Computed values

| compound | symmetry | system | experimental value | functional | result |
|---|---|---|---|---|---|
| orthorhombic SrMgIn | Pnma | - | - | r²SCAN | energy above the convex hull 9 meV atom⁻¹; cohesive energy 2.39 eV per atom; electronic density of states at the Fermi level N(EF) 0.70 per eV per atom; bare Sommerfeld coefficient 4.92 mJ/(mol K²); density 4.11 g/cc |
| orthorhombic La₄Si₇ | C222₁ | - | - | r²SCAN | energy above the convex hull 2 meV atom⁻¹; cohesive energy 5.14 eV per atom; electronic density of states at the Fermi level N(EF) 0.45 per eV per atom; bare Sommerfeld coefficient 11.7 mJ/(mol K²); density 4.90 g/cc |
| La3Rh2Sn7 | Cmmm | - | - | r²SCAN | energy above the convex hull 1 meV atom⁻¹; cohesive energy 4.56 eV per atom; electronic density of states at the Fermi level N(EF) 0.52 per eV per atom; bare Sommerfeld coefficient 14.6 mJ/(mol K²); density 7.82 g/cc; energy of formation including the spin-orbit interaction -0.770 eV per atom |
| DyZn5 | P6/mmm | - | - | r²SCAN | energy above the convex hull 0.0 meV atom⁻¹; electronic density of states at the Fermi level N(EF) 0.29 per eV per atom; bare Sommerfeld coefficient 4.14 mJ/(mol K²); density 8.23 g/cc |
| monoclinic V₃Ni₇ | C2/m | - | - | r2SCAN, harmonic, at constant volume | lattice specific heat at 298 K in the harmonic approximation (r2SCAN) 228 J/(mol K) |
| hexagonal TiPtSi | P-62m | - | - | r²SCAN | lowest zone-center optical phonon frequency (negative if imaginary) 69.47 1/cm; αV/3 (300 K) 8.337 ×10⁻⁶ K⁻¹; macroscopic Grüneisen parameter at 300 K 2.028; constant-pressure heat capacity (Cp) at 300 K 67.95 J/(mol K); third-law entropy at 298.15 K 84.54 J/(mol K) |
| orthorhombic SnNbF₆ | Cmce | - | - | PET-MAD, harmonic, at constant volume, on a structure that the potential relaxed and DFT didn't | harmonic phonon heat capacity at 298 K calculated with a machine-learned potential 170.4 J/(mol K) |
| monoclinic Y₃PdGe₃ | C2/m | - | - | r²SCAN | energy above the convex hull 2 meV atom⁻¹; cohesive energy 5.02 eV per atom; electronic density of states at the Fermi level N(EF) 0.42 per eV per atom; bare Sommerfeld coefficient 6.93 mJ/(mol K²); density 6.55 g/cc |
| rhombohedral Ca₃Pt₈Cu | R3m | - | - | r²SCAN | energy above the convex hull 48 meV atom⁻¹; cohesive energy 5.40 eV per atom; electronic density of states at the Fermi level N(EF) 0.61 per eV per atom; bare Sommerfeld coefficient 17.2 mJ/(mol K²); density 13.32 g/cc; energy of formation including the spin-orbit interaction -0.746 eV per atom |
| Ta2Mn3Sn | P63/mmc | - | - | r²SCAN | energy above the convex hull 56 meV atom⁻¹; cohesive energy 4.86 eV per atom; electronic density of states at the Fermi level N(EF) 0.55 per eV per atom; bare Sommerfeld coefficient 7.80 mJ/(mol K²); density 11.27 g/cc; energy of formation including the spin-orbit interaction -0.052 eV per atom |
| triclinic SrBiVO₅ | P-1 | - | - | r²SCAN | lattice vibrational entropy at 50 K 20.8 J/(mol K); lattice vibrational entropy at 100 K 61.6 J/(mol K); lattice vibrational entropy at 200 K 135.2 J/(mol K); lattice vibrational entropy at 298 K 192.8 J/(mol K); lattice vibrational entropy at 600 K 312.8 J/(mol K); lattice vibrational entropy at 1000 K 409.6 J/(mol K) |
| tetragonal ScZrAl | I4mm | - | - | r²SCAN | energy above the convex hull 81 meV atom⁻¹; cohesive energy 4.75 eV per atom; electronic density of states at the Fermi level N(EF) 0.69 per eV per atom; bare Sommerfeld coefficient 4.89 mJ/(mol K²); density 4.31 g/cc |
| tetragonal Ba₂CoLiN | P4/mmm | with the lattice vectors of Ba₂CoAgN | - | PBEsol+DMFT | coefficient of the T-linear term in the electronic heat capacity 11.620 mJ/(mol K²) |
| monoclinic Mn₅Ru | C2/m | - | - | r²SCAN | energy above the convex hull 6 meV atom⁻¹; cohesive energy 3.83 eV per atom; electronic density of states at the Fermi level N(EF) 0.62 per eV per atom; bare Sommerfeld coefficient 8.70 mJ/(mol K²); density 7.38 g/cc |
| TaPd7 | I4/mmm | - | - | r²SCAN | energy above the convex hull 20 meV atom⁻¹; cohesive energy 4.91 eV per atom; electronic density of states at the Fermi level N(EF) 0.33 per eV per atom; bare Sommerfeld coefficient 6.24 mJ/(mol K²); density 12.73 g/cc; energy of formation including the spin-orbit interaction -0.326 eV per atom |
| orthorhombic AgCrSnS₄ | Imma | - | - | r²SCAN | lattice vibrational entropy at 50 K 21.7 J/(mol K); lattice vibrational entropy at 100 K 64.4 J/(mol K); lattice vibrational entropy at 200 K 145.6 J/(mol K); lattice vibrational entropy at 298 K 205.1 J/(mol K); lattice vibrational entropy at 600 K 320.6 J/(mol K); lattice vibrational entropy at 1000 K 408.8 J/(mol K) |
| orthorhombic Ga₂Te₃ | Imm2 | - | Ga2Te3 (F-43m): linear thermal expansion coefficient 8.3 10⁻⁶/K (300 K), heat capacity 129.58 J/(mol K) (298 K), standard entropy 222.59 J/(mol K) (298 K) | r²SCAN | lowest zone-center optical phonon frequency (negative if imaginary) 31.48 1/cm; αV/3 (300 K) 10.28 ×10⁻⁶ K⁻¹; macroscopic Grüneisen parameter at 300 K 0.640; constant-pressure heat capacity (Cp) at 300 K 120.80 J/(mol K); third-law entropy at 298.15 K 212.85 J/(mol K) |
| orthorhombic Ca₂Au₂Ga | Immm | - | - | r²SCAN | energy above the convex hull 70 meV atom⁻¹; cohesive energy 3.51 eV per atom; electronic density of states at the Fermi level N(EF) 0.46 per eV per atom; bare Sommerfeld coefficient 5.40 mJ/(mol K²); density 7.83 g/cc; energy of formation including the spin-orbit interaction -0.747 eV per atom |
| orthorhombic RbRhNp₂S₄ | Cmcm | - | - | r²SCAN | energy above the convex hull 68 meV atom⁻¹; cohesive energy 5.01 eV per atom; electronic density of states at the Fermi level N(EF) 0.38 per eV per atom; bare Sommerfeld coefficient 7.20 mJ/(mol K²); density 6.83 g/cc; energy of formation including the spin-orbit interaction -1.633 eV per atom |
| Cr4RhIr3 | Pmma | - | - | r²SCAN | cohesive energy 5.30 eV per atom; electronic density of states at the Fermi level N(EF) 0.76 per eV per atom; bare Sommerfeld coefficient 14.32 mJ/(mol K²); density 13.54 g/cc; energy of formation including the spin-orbit interaction -0.208 eV per atom |
| orthorhombic MgAg₂Au₂Ga | Pmc2₁ | - | - | r²SCAN | energy above the convex hull 55 meV atom⁻¹; cohesive energy 3.09 eV per atom; electronic density of states at the Fermi level N(EF) 0.27 per eV per atom; bare Sommerfeld coefficient 3.90 mJ/(mol K²); density 11.08 g/cc; energy of formation including the spin-orbit interaction -0.243 eV per atom |
| monoclinic Cs₃Np₂ZrSe₆ | C2/m | - | - | r2SCAN+rVV10 | energy above the convex hull 43 meV atom⁻¹; cohesive energy 4.57 eV per atom; electronic density of states at the Fermi level N(EF) 0.32 per eV per atom; bare Sommerfeld coefficient 9.1 mJ/(mol K²); density 6.23 g/cc; energy of formation including the spin-orbit interaction -1.669 eV per atom |
| monoclinic Nb₁₂WO₃₃ | - | - | - | r²SCAN | CV at 50 K 129 J/(mol K); CV at 100 K 368 J/(mol K); CV at 200 K 699 J/(mol K); CV at 298 K 865 J/(mol K); CV at 600 K 1053 J/(mol K); CV at 1000 K 1109 J/(mol K) |
| ZrO2 | P42/nmc | - | volume 11.16 Å³/atom (diffraction), density 6.16 g/cm³ (tetragonal), heat capacity 51.6 J/(mol K) (tetragonal, ceramic, 298 K); ZrO2 (ZrO2 type, 7-coordinated, P21/c): bulk modulus 210 GPa | r²SCAN | V(300 K) 11.45 Å3/atom; mass density at 300 K 5.96 g/cc; bulk modulus without zero-point or thermal effects 182 GPa; bulk modulus at 0 K 175 GPa; bulk modulus at 300 K 170 GPa; Cp at 300 K 57.9 J/(mol K) |
| Ba3Al2ThO8 | P21 | - | - | r2SCAN, harmonic | upper-to-lower edge frequency ratio of the lowest phonon band gap (r2SCAN, 1 if no gap) 1.03; ZPVE (r²SCAN) 59.5 meV atom⁻¹; vibrational contribution to the entropy at 298 K using the r²SCAN functional 342 J/(mol K) |
| orthorhombic Ba₄InTaO₈ | Cmmm | - | - | r²SCAN | lattice vibrational entropy at 50 K 39 J/(mol K); lattice vibrational entropy at 100 K 126 J/(mol K); lattice vibrational entropy at 200 K 276 J/(mol K); lattice vibrational entropy at 298 K 388 J/(mol K); lattice vibrational entropy at 600 K 610 J/(mol K); lattice vibrational entropy at 1000 K 784 J/(mol K) |
| cubic TaTi₂ | Fd-3m | - | - | PBEsol+DMFT | coefficient of the T-linear term in the electronic heat capacity 23.448 mJ/(mol K²) |
| C4H7ON | P-1 | - | - | r2SCAN+rVV10 | CV at 50 K 25 J/(mol K); CV at 100 K 48 J/(mol K); CV at 200 K 74 J/(mol K); CV at 298 K 103 J/(mol K); CV at 600 K 183 J/(mol K); CV at 1000 K 240 J/(mol K) |
| KNiAl2(PO4)3·2H2O | C2/c | - | - | r2SCAN+U | CV at 50 K 55 J/(mol K); CV at 100 K 142 J/(mol K); CV at 200 K 278 J/(mol K); CV at 298 K 368 J/(mol K); CV at 600 K 500 J/(mol K); CV at 1000 K 558 J/(mol K) |
| monoclinic La₃Zn₇Ga₄ | C2/m | - | - | r²SCAN | energy above the convex hull 69 meV atom⁻¹; cohesive energy 2.87 eV per atom; electronic density of states at the Fermi level N(EF) 0.27 per eV per atom; bare Sommerfeld coefficient 8.8 mJ/(mol K²); density 6.97 g/cc |
| Ag3AsO4 | R3c | - | Ag3AsO4 (P-43n): heat capacity 173.9 J/(mol K) (298 K) | r²SCAN | CV at 50 K 66.4 J/(mol K); CV at 100 K 104.0 J/(mol K); CV at 200 K 143.2 J/(mol K); CV at 298 K 164.0 J/(mol K); CV at 600 K 188.0 J/(mol K); CV at 1000 K 195.2 J/(mol K) |
| orthorhombic Ba₂GeO₄ | Pnma | - | - | r²SCAN | CV at 50 K 42.0 J/(mol K); CV at 100 K 81.2 J/(mol K); CV at 200 K 122.5 J/(mol K); CV at 298 K 142.8 J/(mol K); CV at 600 K 164.5 J/(mol K); CV at 1000 K 170.8 J/(mol K) |